DFT results

We ran r²SCAN on FeAuO (Cm, No. 8) and found that its DOS at E_F is 0.50 per eV per atom.
We ran r2SCAN+rVV10 on C6H16MgO8 (P21/c) and found that its elastic modulus c46 is 0.3 GPa.
We ran r2SCAN+U+rVV10 on KTlCo2Cl6 (C2/c, No. 15) and found that its magnitude of the Co spin magnetic moment with spin-orbit coupling is 2.57 Bohr magnetons.
When Be2PN3 (Cmc21, No. 36) is calculated with r²SCAN, the bulk modulus B is 231 GPa.
As measured, Ho3InN (Pm-3m) has a volume of 21.59 Å³/atom (diffraction). We ran r²SCAN on Ho3InN (Pm-3m) and found that its volume is 22 Å^3/atom.
When Sr2RhNbO6 (Fm-3m) is calculated with r²SCAN, the ΔE_f is -2.7 eV atom⁻¹.
We ran r²SCAN on the 119Sn Mössbauer effect in Ba3PtSn3 (C2/m, No. 12) and found that its ⟨δ⟩ relative to CaSnO3 or SnO2 is 2.01 mm/s.
When MnInSn (I4mm, No. 107) is calculated with PBEsol, the volume is 20 Å^3/atom.